Computed values

According to r2SCAN, Sr10Cu5W2Mo3O30 (space group P-1) has a V/N of 12.4 Å^3/atom.
At the r2SCAN level, Fr2CuF8 (space group I4/mmm) shows a V/N of 18.2 Å^3/atom.
At the r2SCAN level, YGa (space group Cmcm) shows a V/N of 23.9 Å^3/atom. In experiments on it, the volume is 23.79 Å³/atom (diffraction).
At the mBEEF level, RuMo₂Ti₂ (space group I4/mmm, tetragonal) shows a V/N of 15.0 Å^3/atom.
At the r2SCAN level, MnPbCs₂Br₆ (space group P3̄m1, trigonal) (remark: doubtful: two programs disagree under PBEsol) shows a V/N of 38.0 Å^3/atom.
At the AFQMC level, K₂CsP (space group Fm3̄m, cubic) shows a V/N of 32.7 Å^3/atom.
According to HSE06, Cu5O4 (space group P-1) has a V/N of 11.1 Å^3/atom.
According to r2SCAN, Al₂CoFeCa (space group I4̄m2, tetragonal) has a V/N of 17.2 Å^3/atom.
At the r2SCAN level, CaBaGe (space group Pnma, orthorhombic) shows a V/N of 33.3 Å^3/atom.
According to SevenNet-l3i5 (machine-learned potential), Al₄CuCoTi₄ (space group Amm2, orthorhombic) has a V/N of 14.8 Å^3/atom.
According to r2SCAN+U, Mo₂CrO₆ (space group Pnnm, orthorhombic) has a V/N of 10.9 Å^3/atom.
According to r2SCAN-L, Ru₃Ti (space group Pm3̄m, cubic) has a V/N of 14.2 Å^3/atom.